Crystal & Symmetry & Case & experiment & Theory & Remark & Magnetic moment [μB per atom] \\
\hline
cubic Ba$_6$CeO$_8$ & Fm$\bar{3}$m & - & - & DFT-r2SCAN & - & 0.00 \\
monoclinic MoSbO$_5$ & C2/c & - & - & r2SCAN+rVV10 & - & 0.00 \\
TiOF & Pmmn & - & - & r2SCAN+U+rVV10 & - & 0.00 \\
tetragonal ZrTi$_2$V & P4/mmm & - & - & DFT-r2SCAN & - & 0.00 \\
antiperovskite Fe$_3$RhN & - & - & saturation moment per atom 1.66 μB (powder, saturation magnetisation) & DFT-r2SCAN & - & 1.92 \\
NaUI4Cl2 & C2 & - & - & r2SCAN+U & - & 0.00 \\
orthorhombic CuGaTeS & I2$_1$2$_1$2$_1$ & - & - & r2SCAN+rVV10 & - & 0.00 \\
monoclinic Ag$_2$IrF$_6$ & C2/m & - & - & DFT-r2SCAN & - & 0.11 \\
monoclinic Zn$_4$MoN$_4$ & P2$_1$ & - & - & DFT-r2SCAN & - & 0.00 \\
hexagonal Mg$_2$Ti$_3$O$_8$ & P6$_3$mc & - & - & DFT-r2SCAN & - & 0.00 \\
Zr6In2C & P4/mmm & - & - & DFT-r2SCAN & - & 0.00 \\
Cu2HgGeTe2Se2 & C2 & - & - & DFT-HSE06 & - & 0.00 \\
triclinic CrP$_2$O$_7$ & P$\bar{1}$ & - & - & r2SCAN+U & - & 0.20 \\
tetragonal FeIr$_4$Ga$_3$ & P4/mmm & - & - & DFT-r2SCAN & - & 0.57 \\
trigonal Ho$_2$Rh$_{12}$As$_7$ & P$\bar{3}$ & - & - & DFT-r2SCAN & 4f moments left out & 0.00 \\
cubic Ni$_3$PtO$_8$ & P4$_3$32 & - & - & r2SCAN+U & - & 0.00 \\
Bi3O2S2I & P4mm & - & - & r2SCAN+D4 & - & 0.00 \\
cubic ordered Hf$_{0.5}$Zr$_{0.5}$Mo$_2$ & F$\bar{4}$3m & - & - & DFT-r2SCAN & - & 0.00 \\
trigonal Ba$_4$Te$_2$I$_3$ & P$\bar{3}$m1 & - & - & vdW-DF-cx & - & 0.00 \\
BaHg3Sc2Os2O12 & Pn-3 & - & - & r2SCAN+rVV10 & - & 0.00 \\
triclinic C$_8$HS & P1 & - & - & r2SCAN+rVV10 & - & 0.00 \\
W2Co & I4/mcm & - & - & DFT-r2SCAN & - & 0.00 \\
NiTiO3 & R32 & -3% biaxial strain in the (0001) plane & unstrained NiTiO3 (R-3): saturation moment per atom 0.446 μB (in a saturating field, 1.5 K, pulsed-field magnetisation) & DFT-HSE06 & not the ground state & 0.40 \\
hexagonal Mn$_3$Si (trimanganese silicide) & P6$_3$/mmc & up-up-down magnetic order & - & DFT-HSE06 & - & 0.61 \\